{"formula": "PbHgO3", "sg": "R-3c", "xc": "r²SCAN", "cell volume per atom [Å³ per atom]": 14.1}
{"formula": "FeReO5", "sg": "Cmc2_1", "xc": "r2SCAN+U", "calculated density [g/cm³]": 4.46}
{"formula": "CuU3O10", "sg": "P-1", "xc": "r²SCAN", "largest site-resolved magnetic moment [Bohr magnetons]": 0.67, "μ0M [T]": 0.00, "FM stabilisation energy against the most favourable competing order [meV per magnetic atom]": -2}
{"formula": "Ba4MnO5", "sg": "Cmc2_1", "xc": "r2SCAN+U", "magnetic moment [μ_B/atom]": 0.00}
{"formula": "AlB2-type LuB2", "xc": "r²SCAN", "resistivity ρ at 300 K [μΩ·cm]": 10.2}
{"formula": "CoRuAl2", "sg": "P4/mmm", "xc": "PET-OMAD-S (machine-learned potential)", "cell volume per atom [Å³ per atom]": 12.3}
{"formula": "CoPtO2", "sg": "P6_3/mmc", "xc": "r2SCAN, from the optical spectrum", "ωp,intra [eV]": 4.78}
{"formula": "InPO4", "sg": "Cmmm", "xc": "PBEsol0", "theoretical smallest direct gap [eV]": 3.682}
{"formula": "Mg2SnBr6", "sg": "C2/m", "case": "2D slab, 1 layer", "xc": "PET-OMat-S+D3(BJ) (machine-learned potential)", "cleavage energy [J m-2]": 0.19}
{"formula": "Nb3ZrN4", "sg": "P-6m2", "case": "on the lattice of Hf3ZrN4", "xc": "r²SCAN", "N(E) within ~0.2 eV of EF [states/eV per atom]": 0.335}
{"formula": "FrMgF3", "sg": "Pm-3m", "xc": "HSE", "remark": "without LO-TO splitting", "highest-frequency Γ mode without LO–TO splitting [1/cm]": 285}
{"formula": "CsAg(NO3)2", "sg": "C2/m", "xc": "r²SCAN", "magnetic moment [μ_B/atom]": 0.00}
{"formula": "TiMoN2", "sg": "P-6m2", "xc": "rSCAN", "heat of formation [eV per atom]": -1.22}
{"formula": "Rb2O3(ClO4)", "sg": "Imm2", "xc": "r²SCAN", "theoretical Eg^dir [eV]": 2.87}
{"formula": "LaVBN", "sg": "P4/nmm", "xc": "GGA-PBE", "magnetic moment [μ_B/atom]": 0.12}
{"formula": "Ru", "sg": "Fm-3m", "xc": "GGA-PBE", "N(E) within ~0.4 eV of EF [states/eV per atom]": 1.125}
{"formula": "L10 PdPt", "sg": "P4/mmm", "xc": "GGA-PBEsol", "calculated density [g/cm³]": 17.00, "mean NN distance [Å]": 2.749, "average distance from Pd to its 12 nearest neighbors [Å]": 2.751, "average distance from Pt to its 12 nearest neighbors [Å]": 2.751}
{"formula": "FeOF", "sg": "C2", "xc": "r2SCAN+U", "heat of formation [eV per atom]": -2.04}
{"formula": "NaMgF3", "sg": "P4/mbm", "xc": "r2SCAN, of the electrons alone, at long wavelengths", "refractive index": 1.376, "optical anisotropy Δn": 0.000, "measured": "NaMgF3 (Pnma): refractive index = 1.364 (at 589 nm, 298 K, mean refractive index in sodium light); NaMgF3 (neighborite, Pnma): size of the birefringence = 0.003 (at 589 nm)"}
{"formula": "Ag2TeBr6", "sg": "R-3", "xc": "r2SCAN+rVV10", "average electron effective mass [mₑ]": 2.25}
{"formula": "SrB4O7", "sg": "Pmn2_1", "xc": "r²SCAN", "magnetic moment [μ_B/atom]": 0.00}
{"formula": "ThIrC", "sg": "P42/mmc", "xc": "r²SCAN", "magnetic moment [μ_B/atom]": 0.00}
{"formula": "Al2Ga2As3P region 1.6 µm thick with a doping level of 1 × 10¹⁵ cm⁻³", "xc": "GGA-PBEsol", "formation energy with respect to the binary compounds [meV per atom]": 16.0}
{"formula": "tetradymite-type Sb2SeTe2", "case": "2D slab, 1 layer", "xc": "MACE-MPA-0+D3(BJ) (machine-learned potential)", "cleavage energy [J m-2]": 0.45}
{"formula": "KAlS2", "sg": "I-42d", "xc": "r²SCAN", "theoretical Eg^dir [eV]": 4.41}
{"formula": "La2Tl", "sg": "P6_3/mmc", "xc": "GGA-PBE", "largest site-resolved magnetic moment [Bohr magnetons]": 0.12, "μ0M [T]": 0.04, "magnitude of the spin polarisation P at the Fermi energy [%]": 27, "FM stabilisation energy against the most favourable competing order [meV per magnetic atom]": 0.0}
{"formula": "HfZr2N3", "sg": "Immm", "case": "O atom occupying a N lattice site (site 1 of 2), 16.7% O", "xc": "r²SCAN", "N(E) within ~0.4 eV of EF [states/eV per atom]": 0.335}
{"formula": "Li3Pt2", "sg": "R-3m", "case": "(10-11) face", "xc": "GGA-PBE", "remark": "perhaps lowered by a distortion", "surface energy per unit area [J m-2]": 0.72}
{"formula": "AlB2-type ThAl2", "xc": "r²SCAN", "r2SCAN square-wire resistivity ρ (w = 8 nm, T = 300 K) [μΩ·cm]": 72.1}
{"formula": "Cs3NbO2(O2)2", "sg": "C2", "xc": "r²SCAN", "calculated density [g/cm³]": 4.41, "E_hull (compound itself excluded from the hull) [meV per atom]": 24, "energy of cohesion [eV per atom]": 4.41}
{"formula": "CrMnGaC", "sg": "R3m", "xc": "r²SCAN", "heat of formation [eV per atom]": -0.10}
{"formula": "KP8", "sg": "P2/c", "xc": "r2SCAN+rVV10", "heat of formation [eV per atom]": -0.18}